Calculated properties

[DFT (r2SCAN)] orthorhombic LaOS (Cmce): CV,m at 50 K = 15.0 J/(mol K), CV,m at 100 K = 36.3 J/(mol K), CV,m at 200 K = 57.6 J/(mol K), CV,m at 298 K = 65.7 J/(mol K), CV,m at 600 K = 72.3 J/(mol K), CV,m at 1000 K = 73.8 J/(mol K)
[DFT (r2SCAN)] tetragonal UScTc2 (P4/mmm): energy above the hull (EAH) = 77 meV per atom, energy of cohesion = 5.75 eV per atom, N(EF) = 0.82 per eV per atom, unenhanced Sommerfeld coefficient γ = 7.76 mJ/(mol K²), theoretical density = 11.06 g/cc, formation energy with SOC = -0.309 eV per atom
[DFT (r2SCAN)] tetragonal Y4Ga2Te (I-42d): energy above the hull (EAH) = 58 meV per atom, energy of cohesion = 4.37 eV per atom, N(EF) = 0.18 per eV per atom, unenhanced Sommerfeld coefficient γ = 2.94 mJ/(mol K²), theoretical density = 5.61 g/cc, formation energy with SOC = -0.876 eV per atom
[r2SCAN+U] alpha-Fe2O3 (R-3c): S_vib at 50 K = 2.5 J/(mol K), S_vib at 100 K = 15.0 J/(mol K), S_vib at 200 K = 51.0 J/(mol K), S_vib at 298 K = 85.0 J/(mol K), S_vib at 600 K = 160.0 J/(mol K), S_vib at 1000 K = 221.0 J/(mol K) [experiment: standard entropy = 87.4 J/(mol K) (298.15 K, evaluated compilation)]
[DFT (r2SCAN)] tetragonal Cu6TiVSe8 (P-4m2): energy above the hull (EAH) = 0.0 meV per atom, energy of cohesion = 3.92 eV per atom, N(EF) = 0.57 per eV per atom, unenhanced Sommerfeld coefficient γ = 21.6 mJ/(mol K²), theoretical density = 5.21 g/cc
[PBEsol+DMFT] trigonal CoAu5Ga2Bi2 (P3m1): γ = 12.23 mJ/(mol K²)
[r2SCAN+rVV10] matlockite-type BaBrF (P4/nmm): CV,m at 50 K = 30.0 J/(mol K), CV,m at 100 K = 53.1 J/(mol K), CV,m at 200 K = 67.8 J/(mol K), CV,m at 298 K = 71.4 J/(mol K), CV,m at 600 K = 73.8 J/(mol K), CV,m at 1000 K = 74.4 J/(mol K)
[r2SCAN+U] MgNiO2 (R-3m): S_vib at 50 K = 1.2 J/(mol K), S_vib at 100 K = 8.8 J/(mol K), S_vib at 200 K = 36.4 J/(mol K), S_vib at 298 K = 63.6 J/(mol K), S_vib at 600 K = 124.0 J/(mol K), S_vib at 1000 K = 172.8 J/(mol K)